Computed values

Sr2CaLaS4 in P2/m, #10 | r²SCAN+rVV10 | convex hull distance ΔE_hull: 47 meV atom⁻¹ | cohesive energy (E_coh): 5.26 eV atom⁻¹ | Fermi-level density of states: 0.25 per eV per atom | unrenormalized Sommerfeld coefficient γ_0: 4.64 mJ/(mol K²) | crystal density: 3.93 g cm⁻³
Pd4Ag2Au3 in C2/m, #12 | r²SCAN | convex hull distance ΔE_hull: 4 meV atom⁻¹ | cohesive energy (E_coh): 3.71 eV atom⁻¹ | Fermi-level density of states: 0.41 per eV per atom | unrenormalized Sommerfeld coefficient γ_0: 8.73 mJ/(mol K²) | crystal density: 14.01 g cm⁻³ | energy of formation including the spin-orbit interaction: -0.113 eV atom⁻¹
Li2NiRhO4 in P2/m | r²SCAN+U | convex hull distance ΔE_hull: 2 meV atom⁻¹ | Fermi-level density of states: 0.30 per eV per atom | unrenormalized Sommerfeld coefficient γ_0: 5.60 mJ/(mol K²) | crystal density: 5.51 g cm⁻³
NaBaP in P-62m, #189, element: Ba | r²SCAN+rVV10, harmonic, at constant volume | constant-volume heat capacity at 298 K (r2SCAN, harmonic approximation): 71.7 J/(mol K)
FeB-type hafnium monosilicide (HfSi) in Pnma, #62 | r²SCAN | S_vib(50 K): 4.0 J/(mol K) | S_vib(100 K): 15.4 J/(mol K) | S_vib(200 K): 37.2 J/(mol K) | S_vib(298 K): 53.6 J/(mol K) | S_vib(600 K): 86.2 J/(mol K) | S_vib(1000 K): 111.2 J/(mol K)
ordered PtSe0.5S0.5 in P-4m2, #115 | r²SCAN | S_vib(50 K): 7.8 J/(mol K) | S_vib(100 K): 21.8 J/(mol K) | S_vib(200 K): 45.4 J/(mol K) | S_vib(298 K): 62.6 J/(mol K) | S_vib(600 K): 95.6 J/(mol K) | S_vib(1000 K): 120.6 J/(mol K)
PdPt3Zn7 in Cmcm, #63 | r²SCAN | convex hull distance ΔE_hull: 46 meV atom⁻¹ | cohesive energy (E_coh): 3.34 eV atom⁻¹ | Fermi-level density of states: 0.26 per eV per atom | unrenormalized Sommerfeld coefficient γ_0: 6.8 mJ/(mol K²) | crystal density: 11.7 g cm⁻³ | energy of formation including the spin-orbit interaction: -0.464 eV atom⁻¹
FeNi2Te4 in C2/m, #12, biaxially strained by +3% in the (001) plane, cell otherwise fixed | PBEsol+DMFT | Sommerfeld coefficient γ: 41.041 mJ/(mol K²)
Sr2CaIrO6 in P21/c | r²SCAN | constant-volume heat capacity at 50 K: 40 J/(mol K) | constant-volume heat capacity at 100 K: 96 J/(mol K) | constant-volume heat capacity at 200 K: 166 J/(mol K) | constant-volume heat capacity at 298 K: 201 J/(mol K) | constant-volume heat capacity at 600 K: 235 J/(mol K) | constant-volume heat capacity at 1000 K: 244 J/(mol K)
Zr2TaAl in Pmmm, #47 | r²SCAN | convex hull distance ΔE_hull: 112 meV atom⁻¹ | cohesive energy (E_coh): 5.93 eV atom⁻¹ | Fermi-level density of states: 0.76 per eV per atom | unrenormalized Sommerfeld coefficient γ_0: 7.16 mJ/(mol K²) | crystal density: 8.12 g cm⁻³ | energy of formation including the spin-orbit interaction: -0.194 eV atom⁻¹
Rb4NaCe3Se8 in R-3m, #166 | r²SCAN+rVV10 | convex hull distance ΔE_hull: 16 meV atom⁻¹ | cohesive energy (E_coh): 4.22 eV atom⁻¹ | Fermi-level density of states: 0.93 per eV per atom | unrenormalized Sommerfeld coefficient γ_0: 34.9 mJ/(mol K²) | crystal density: 4.64 g cm⁻³
potassium calcium carbonate fluoride (KCa(CO3)F) in P-6m2, #187 | r²SCAN | constant-volume heat capacity at 50 K: 31.5 J/(mol K) | constant-volume heat capacity at 100 K: 76.3 J/(mol K) | constant-volume heat capacity at 200 K: 110.6 J/(mol K) | constant-volume heat capacity at 298 K: 126.7 J/(mol K) | constant-volume heat capacity at 600 K: 152.6 J/(mol K) | constant-volume heat capacity at 1000 K: 164.5 J/(mol K)
Ca3ScZr2As6 in C2/m, #12 | r²SCAN | convex hull distance ΔE_hull: 21 meV atom⁻¹ | cohesive energy (E_coh): 4.64 eV atom⁻¹ | Fermi-level density of states: 0.21 per eV per atom | unrenormalized Sommerfeld coefficient γ_0: 6.0 mJ/(mol K²) | crystal density: 4.76 g cm⁻³
YAgTe2O8 in I-4, #82 | r²SCAN | constant-volume heat capacity at 50 K: 52 J/(mol K) | constant-volume heat capacity at 100 K: 118 J/(mol K) | constant-volume heat capacity at 200 K: 194 J/(mol K) | constant-volume heat capacity at 298 K: 233 J/(mol K) | constant-volume heat capacity at 600 K: 277 J/(mol K) | constant-volume heat capacity at 1000 K: 290 J/(mol K)
Co2PdSi2 in P4/mbm, #127, (100) slab, film 6.6 angstroms in thickness | PBEsol+DMFT | Sommerfeld coefficient γ: 18.520 mJ/(mol K²)
Y3RhIr2ZnIn2 in Amm2, #38 | r²SCAN | convex hull distance ΔE_hull: 19 meV atom⁻¹ | cohesive energy (E_coh): 5.04 eV atom⁻¹ | Fermi-level density of states: 0.66 per eV per atom | unrenormalized Sommerfeld coefficient γ_0: 14.04 mJ/(mol K²) | crystal density: 9.49 g cm⁻³ | energy of formation including the spin-orbit interaction: -0.772 eV atom⁻¹
CsVS2 in C2/c, #15, under uniaxial strain of -3% in the [010] direction | PBEsol+DMFT | Sommerfeld coefficient γ: 29.832 mJ/(mol K²)
ScTeS in Cmcm, #63 | r²SCAN+rVV10 | convex hull distance ΔE_hull: 92 meV atom⁻¹ | cohesive energy (E_coh): 4.80 eV atom⁻¹ | Fermi-level density of states: 0.26 per eV per atom | unrenormalized Sommerfeld coefficient γ_0: 1.83 mJ/(mol K²) | crystal density: 4.54 g cm⁻³ | energy of formation including the spin-orbit interaction: -1.536 eV atom⁻¹
LiRuO3 in R3c, #161 | PBEsol+DMFT | Sommerfeld coefficient γ: 13.225 mJ/(mol K²)
Y3RuCu in Pmmn, #59 | r²SCAN | convex hull distance ΔE_hull: 78 meV atom⁻¹ | cohesive energy (E_coh): 4.73 eV atom⁻¹ | Fermi-level density of states: 0.89 per eV per atom | unrenormalized Sommerfeld coefficient γ_0: 10.45 mJ/(mol K²) | crystal density: 6.05 g cm⁻³
Hf2ZrNbN4 in P2/m, #10 | r²SCAN | convex hull distance ΔE_hull: 74 meV atom⁻¹ | cohesive energy (E_coh): 7.23 eV atom⁻¹ | Fermi-level density of states: 0.35 per eV per atom | unrenormalized Sommerfeld coefficient γ_0: 6.64 mJ/(mol K²) | crystal density: 10.75 g cm⁻³ | energy of formation including the spin-orbit interaction: -1.723 eV atom⁻¹
La2AgO2 in I4/mmm, #139 | r²SCAN | convex hull distance ΔE_hull: 0.0 meV atom⁻¹ | cohesive energy (E_coh): 5.84 eV atom⁻¹ | Fermi-level density of states: 0.30 per eV per atom | unrenormalized Sommerfeld coefficient γ_0: 3.60 mJ/(mol K²) | crystal density: 6.31 g cm⁻³
SrAg9Zn2 in I41/amd, #141 | r²SCAN | convex hull distance ΔE_hull: 11 meV atom⁻¹ | cohesive energy (E_coh): 2.66 eV atom⁻¹ | Fermi-level density of states: 0.27 per eV per atom | unrenormalized Sommerfeld coefficient γ_0: 7.6 mJ/(mol K²) | crystal density: 8.68 g cm⁻³
SrAl5 in P6/mmm, #191 | r²SCAN | convex hull distance ΔE_hull: 63 meV atom⁻¹ | cohesive energy (E_coh): 3.45 eV atom⁻¹ | Fermi-level density of states: 0.40 per eV per atom | unrenormalized Sommerfeld coefficient γ_0: 5.58 mJ/(mol K²) | crystal density: 2.98 g cm⁻³
zinc-blende beryllium oxide (BeO) | r²SCAN | Cp (300 K): 25.56 J/(mol K) | S_298.15: 13.626 J/(mol K); vs measured: BeO (P63mc): heat capacity 26.2 J/(mol K) (ceramic, 99.9% BeO); BeO (bromellite, P63mc): standard entropy 3.37 cal/(mol K) (298 K)
cadmium osmate (Cd2Os2O7) in Fd-3m, #227 | r²SCAN | constant-volume heat capacity at 50 K: 46 J/(mol K) | constant-volume heat capacity at 100 K: 103 J/(mol K) | constant-volume heat capacity at 200 K: 177 J/(mol K) | constant-volume heat capacity at 298 K: 216 J/(mol K) | constant-volume heat capacity at 600 K: 255 J/(mol K) | constant-volume heat capacity at 1000 K: 267 J/(mol K)
SrPt2O4 in I41/a, #88 | r²SCAN | convex hull distance ΔE_hull: 36 meV atom⁻¹ | cohesive energy (E_coh): 4.91 eV atom⁻¹ | Fermi-level density of states: 0.48 per eV per atom | unrenormalized Sommerfeld coefficient γ_0: 7.98 mJ/(mol K²) | crystal density: 9.62 g cm⁻³ | energy of formation including the spin-orbit interaction: -1.435 eV atom⁻¹
SrAu2In6 in P4/mmm, #123 | r²SCAN | convex hull distance ΔE_hull: 102 meV atom⁻¹ | cohesive energy (E_coh): 2.88 eV atom⁻¹ | Fermi-level density of states: 0.43 per eV per atom | unrenormalized Sommerfeld coefficient γ_0: 9.18 mJ/(mol K²) | crystal density: 8.52 g cm⁻³ | energy of formation including the spin-orbit interaction: -0.327 eV atom⁻¹
MnCu4Al in Cmmm | r²SCAN | convex hull distance ΔE_hull: 14 meV atom⁻¹ | cohesive energy (E_coh): 3.89 eV atom⁻¹ | Fermi-level density of states: 0.26 per eV per atom | unrenormalized Sommerfeld coefficient γ_0: 3.72 mJ/(mol K²) | crystal density: 7.52 g cm⁻³
rock-salt tin telluride (SnTe) | r²SCAN+rVV10 | equilibrium volume at room temperature: 32.40 Å3/atom | ρ(300 K): 6.31 g cm⁻³ | B_static: 46 GPa | bulk modulus B at 0 K: 46 GPa | bulk modulus B at room temperature: 43 GPa | heat capacity C_p at room temperature: 52.2 J/(mol K); vs measured: volume 31.55 Å³/atom (diffraction), density 6.15 g/cm³ (solid at the melting point), bulk modulus 37.8 GPa (isotropic average of measured elastic constants), heat capacity 12.422 cal/(mol K) (298 K)
Bi2(SeO4)(TeO3)2 in C2/c, #15 | r²SCAN | constant-volume heat capacity at 50 K: 86 J/(mol K) | constant-volume heat capacity at 100 K: 159 J/(mol K) | constant-volume heat capacity at 200 K: 244 J/(mol K) | constant-volume heat capacity at 298 K: 291 J/(mol K) | constant-volume heat capacity at 600 K: 346 J/(mol K) | constant-volume heat capacity at 1000 K: 363 J/(mol K)
CaLaRh2 in Fm-3m, #225 | r²SCAN | convex hull distance ΔE_hull: 87 meV atom⁻¹ | cohesive energy (E_coh): 4.74 eV atom⁻¹ | Fermi-level density of states: 0.46 per eV per atom | unrenormalized Sommerfeld coefficient γ_0: 4.36 mJ/(mol K²) | crystal density: 7.54 g cm⁻³